{"formula": "MoN", "sg": "Pnma", "xc": "DFT-r2SCAN", "bulk modulus [GPa]": 350, "lab value": "MoN (hexagonal delta, P63mc): bulk modulus 335 GPa (powder, synchrotron XRD in diamond-anvil cell)"}
{"formula": "TiCuSn", "sg": "P63/mmc", "xc": "DFT-r2SCAN", "mean interband ε2 from 800 to 2500 nm": 32}
{"formula": "tetragonal distrontium iridium tetroxide", "sg": "P4/mmm", "case": "-2% (100) biaxial strain", "xc": "DFT-PBEsol", "largest spin moment on one atom [μB]": 1.289, "energy relative to the unstrained cell [meV/atom]": 17.74, "mean in-plane stress, positive in tension [GPa]": -4.457, "lab value": "unstrained Sr2IrO4 (tetragonal layered perovskite, I41/acd): ordered moment 0.208 μB (single crystal, for Ir, 4 K, single-crystal neutron diffraction)"}
{"formula": "monoclinic Ca4Ag5Au2", "sg": "P2/m", "xc": "DFT-r2SCAN", "resistivity times mean free path along worst axis [×10⁻¹⁶ Ω m²]": 21.0}